Computed values

Experimentally, BaO (Fm-3m) has a bulk modulus of 74.06 GPa (298 K, isothermal). rock-salt BaO (Fm-3m, no. 225) was studied in PBEsol, where its bulk modulus equals 78 GPa. Experiment gives AgGaO2 (R-3m) a bulk modulus of 172 GPa (delafossite, powder, high-pressure X-ray diffraction). 3R-AgGaO<sub>2</sub> was studied in r2SCAN+rVV10, where its bulk modulus equals 166 GPa. Within r2SCAN, Ti<sub>2</sub>WRu<sub>4</sub>Si (titanium tungsten ruthenium silicide) (P4/mmm, no. 123) is found to have a bulk modulus of 268 GPa. Within PBEsol, B2 RuGa is found to have a bulk modulus of 227 GPa. Experimentally, TaC (Fm-3m) has a bulk modulus of 344 GPa (room-temperature experiment of Brown et al. 1966). Within LDA, rock-salt TaC is found to have a bulk modulus of 359 GPa. Ca<sub>3</sub>AsCl<sub>3</sub> (Pm-3m, no. 221) was studied in PBEsol, where its bulk modulus equals 41 GPa. Within PBEsol, cubic Laves phase HfMo<sub>2</sub> is found to have a bulk modulus of 212 GPa. Within PBE, half-Heusler YNiSb is found to have a bulk modulus of 91 GPa. Within r2SCAN+rVV10, Tl3SrInTe3 (Fmm2) is found to have a bulk modulus of 31 GPa. NaGeH<sub>3</sub> (Pnma, no. 62) was studied in r2SCAN, where its bulk modulus equals 15 GPa. Within PBEsol, Na2HgO2 (I4/mmm) (-3% biaxial strain in the (001) plane) is found to have a bulk modulus of 59 GPa. WTaC (R3m) was studied in PBEsol, where its bulk modulus equals 293 GPa. Within SevenNet-0 (machine-learned potential), BaSrNbTiO<sub>6</sub> (P4mm, no. 99) (superlattice with 1/1 periodicity) is found to have a bulk modulus of 159 GPa. the Nb-Mo compound NbMo<sub>3</sub> (Fm-3m, no. 225) was studied in PBEsol, where its bulk modulus equals 257 GPa. Within r2SCAN, Li2B2S5 (Fmm2) is found to have a bulk modulus of 22 GPa. B<sub>4</sub>As<sub>3</sub>N (P-43m, no. 215) was studied in PBEsol, where its bulk modulus equals 169 GPa.